Computed values

Formula; Symmetry; System; Functional; Remark; Result; measured
ZnO; F-43m; +1.5% biaxial strain in the (001) plane; HSE06@PBE; -; calculated minimum direct energy gap 2.375 eV; unstrained ZnO (zinc blende, F-43m): band gap = 3.27 eV
Re6NbB3; P6_3mc, No. 186; -; r2SCAN; -; formation energy -0.3 eV per atom; -
calcium iodate (Ca(IO3)2); P2_1, No. 4; -; r2SCAN; -; decomposition energy (negative if stable) 17 meV/atom; -
Ga4Pt4Dy3; Immm, No. 71; -; r2SCAN; 4f moments left out; net spin moment 0.0 μB/atom; -
Ni2TiSc4Si; I4/mcm, No. 140; -; PBE; -; net spin moment 0.0 μB/atom; -
RhInTe2; P-3m1, No. 164; -; r2SCAN+rVV10; -; net spin moment 0.0 μB/atom; -
CuNi2Co; P4/mmm, No. 123; double counting: fixed, kelvin: 600; PBEsol+DMFT at 600 K with a fixed double counting, paramagnetic; -; "PM-state E_gap (DMFT) 0.0 eV; DMFT mass renormalization 2.3; γ_DMFT per f.u. 74.9 mJ/(mol K²); maximum persistent local moment μ_loc (one Cartesian component, paramagnetic DMFT) 1.1 μ_B; highest DMFT-calculated instantaneous local moment along the quantization axis 1.68 μ_B"; -
Tc3Sb7; Im-3m, No. 229; -; r2SCAN; -; "mass per unit volume 8.88 g cm⁻³; decomposition energy (negative if stable) -49 meV/atom; E_coh 3.76 eV per atom; D(E_F) 0.55 per eV per atom"; -
PtTbP; P-6m2, No. 187; -; PBEsol; -; formation energy -1.4 eV per atom; -
Sn4Co3Ta4; P-43m, No. 215; -; r2SCAN; -; formation energy 0.0 eV per atom; -
ScZnCu3Te4; P-43m, No. 215; -; r2SCAN+rVV10; -; formation energy -0.4 eV per atom; -
Y2C electride; R-3m; -; r2SCAN+rVV10, from the Fermi surface; -; ⟨ω_p⟩ 2.49 eV; -
HgNa2O2; I4/mmm, No. 139; external pressure of 7.5 GPa; PBEsol; -; "unit-cell parameter a 3.228 angstrom; c 13.09 angstrom; mass per unit volume 6.782 g cm⁻³; average nearest-neighbor distance ⟨d_NN⟩ 2.087 angstrom; (V − V_0)/V_0 -11.59 %"; HgNa2O2 (I4/mmm) at ambient pressure: a = 3.42, c = 13.32 Å (diffraction)
alpha-quartz GeO2; P3121; -; PET-OMAD-S (machine-learned potential); -; volume per atom 14 Å³ per atom; volume = 13.53 Å³/atom (diffraction)
Lu(CN2)F; Pmmm; -; the Bethe-Salpeter equation (on r2SCAN's bands); -; "Bethe-Salpeter binding energy E_b of the first singlet exciton 1.114 eV; energy of the lowest singlet exciton relative to the lowest triplet 506.2 meV"; -
alpha-cristobalite SiO2; P41212; (001) surface, 12.4 Å film; HSEsol; -; calculated minimum direct energy gap 5.404 eV; bulk SiO2 (P42/mnm): optical gap = 8.75 eV (single crystal, 290 K, optical absorption threshold)
SnGeSi(010) slab; Cm, No. 8; 4.2-Å-thick slab passivated with hydrogen; rVV10; -; VBM depth below vacuum 5.0 eV; -
wurtzite indium monoarsenide; P6_3mc, No. 186; -; AM05; -; frequency of the lowest Γ-point optical mode (negative values denote imaginary frequencies) 40.68 1/cm; -
TiWS2Se2; Cm, No. 8; 2D sheet, 2-layer; PBE+D3(BJ); -; DOS within ~0.2 eV of E_F 0.438 states/eV per atom; -
VAl3O6; P-1, No. 2; pH: 7; a Pourbaix diagram (r2SCAN+U, with tabulated energies of ions and oxides); -; "Pourbaix decomposition energy at pH 7 and 1.23 V 0.23 eV per atom; atomic fraction lost to dissolution or gas evolution at pH 7 and 1.23 V (excluding O and H) 0.0 %; volume of oxygen-bearing solid decomposition products relative to the original volume at 1.23 V and pH 7 2.1"; -
ScZnRbF6; F-43m, No. 216; -; r2SCAN; -; "mass per unit volume 3.81 g cm⁻³; decomposition energy (negative if stable) 33 meV/atom; E_coh 4.72 eV per atom"; -
V2NiS4; Fd-3m, No. 227; -; r2SCAN; -; "mass per unit volume 4.11 g cm⁻³; E_coh 4.68 eV per atom; D(E_F) 0.799 per eV per atom"; -
dipotassium tetrabromopalladate (K2PdBr4); P4/mmm, No. 123; -; PBE; -; volume per atom 36 Å³ per atom; volume = 33.79 Å³/atom (diffraction)
FeK3F6; P2_1/c, No. 14; -; r2SCAN+U; -; volume per atom 16 Å³ per atom; -
NbTiN2; R-3m, No. 166; -; r2SCAN; -; volume per atom 10 Å³ per atom; -
NaCl-type calcium monotelluride; -; under biaxial strain of +2% in the (001) plane; HSE06@PBE; -; calculated minimum direct energy gap 3.543 eV; -
ε-zirconium(II) hydride; I4/mmm, No. 139; external pressure of 8 GPa; r2SCAN; -; "DOS within ~0.2 eV of E_F 0.173 states/eV per atom; average v_F 4.982 10⁵ m/s; Drude plasma energy ħω_p averaged over directions 3.952 eV; intraband plasma frequency ω_p (E ∥ ab) 3.903 eV; free-carrier plasma energy in the c direction 4.048 eV; orientationally averaged ρλ figure of merit 19.01 10⁻¹⁶ Ω m²"; -
In2BF5; P-1, No. 2; -; r2SCAN with independent particles and HSE06's gap; -; "ion-clamped dielectric constant within the independent-particle approximation (IPA) 3.46; Abbe value 10.9; polarization-dependent absorption edge shift 0.21 eV; linear absorption coefficient at a wavelength of 589 nm 0.00 per μm"; -
magnesium carbodiimide (MgCN2); R-3m, No. 166; -; r2SCAN; -; volume per atom 11 Å³ per atom; -
Pt2O3Cl2; I41; N on O's site; the study of a defect (r2SCAN, against HSE06's band edges); -; "energy of formation of the defect with the Fermi energy at the gap centre, in the growth limit that favours it 3.09 eV; photon energy at the acceptor emission maximum 0.73 eV; classical capture barrier height in the configuration coordinate diagram 0.35 eV"; -
Mg2H2O3; P-3m1, No. 164; 2D sheet, 1L nanosheet; rev-vdW-DF2; -; cleavage energy 0.4 J/m2; -
hcp Ag; P63/mmc; -; PET-MAD-S 1.6 (machine-learned potential); -; frequency of the lowest Γ-point optical mode (negative values denote imaginary frequencies) 66.91 1/cm; -